La6SnZn5 (Cmmm) | DFT (r2SCAN) | magnetization M: 0.00 μ_B/atom
Fe3Ni4V2 (C2/m) | DFT (r2SCAN) | magnetization M: 0.74 μ_B/atom
LiBa2Fe2N3 (C2/c) | SCAN+rVV10 | magnetization M: 0.00 μ_B/atom
Ba10CaSr6 (P-31m) | DFT (r2SCAN) | magnetization M: 0.00 μ_B/atom
B5BeY2Zr (P-6m2) | DFT (r2SCAN) | magnetization M: 0.00 μ_B/atom
CNaS2Zr2 (P-3m1) | DFT (r2SCAN) | magnetization M: 0.00 μ_B/atom
Ba2IrO6Pd (I4/m) | DFT (r2SCAN) | magnetization M: 0.00 μ_B/atom
HfMn2P2, (100) film, film thickness ~8 Å, plane indexed on the ordered lattice, Fe replacing the outermost Mn atoms | DFT-PBEsol | magnetization M: 0.08 μ_B/atom
Cl7IV3 (P3m1) | r2SCAN+U+rVV10 | magnetization M: 0.00 μ_B/atom
CdIn2S3Se (Imm2) | DFT (r2SCAN) | magnetization M: 0.00 μ_B/atom
AlB2-type TiB2 (P6/mmm) | DFT (r2SCAN) | magnetization M: 0.00 μ_B/atom
L12 CrPt3 (Pm-3m) | DFT (LDA) | magnetization M: 0.64 μ_B/atom [measured: net moment 0.63 μB/atom (from the magnetisation, on an annealed alloy)]
NbMnCoPt (Pmmm) | DFT (r2SCAN) | magnetization M: 0.72 μ_B/atom
La3BiO (Pm-3m) | r2SCAN+rVV10 | magnetization M: 0.00 μ_B/atom
copper (Cu) (Fm-3m) | DFT (r2SCAN) | magnetization M: 0.00 μ_B/atom
InNSc2 (P63/mmc) | DFT (r2SCAN) | magnetization M: 0.00 μ_B/atom